Simulation summary

Task: estimate the r2SCAN+rVV10 result for sodium zirconium bromide (Na₂ZrBr₆) (No. 162).
Answer: volume 30.3 Å³ per atom

Task: estimate the r2SCANh result for calcite-type indium borate.
Answer: volume 10.4 Å³ per atom
In the lab, it shows a volume of 10.36 Å³/atom (296 K, diffraction).

Task: estimate the DFT (r2SCAN) result for CaCu5-type EuCu₅.
Answer: volume 15.2 Å³ per atom

Task: estimate the vdW-DF2 result for orthorhombic zinc silicon nitride (No. 33).
Answer: volume 11.0 Å³ per atom

Task: estimate the DFT (PBEsol) result for intermetallic Sc₂Pd₄ZnGa (No. 123).
Answer: volume 15.5 Å³ per atom

Task: estimate the DFT (r2SCAN) result for Mg3MnTe4 (P-4m2).
Answer: volume 33.2 Å³ per atom

Task: estimate the r2SCAN+rVV10 result for C₁₉H₁₈O₂ (No. 4).
Answer: volume 9.3 Å³ per atom

Q: What does DFT (r2SCAN) give for intermetallic Co₄RhPd (No. 216)?
A: The volume is 12.2 Å³ per atom.